First-principles data

At the r²SCAN+D4 level, gupeiite (Fe3Si) shows a spin moment of Fe of 2.64 μB. Measurements on it find an ordered moment of 1.2 μB (for Fe).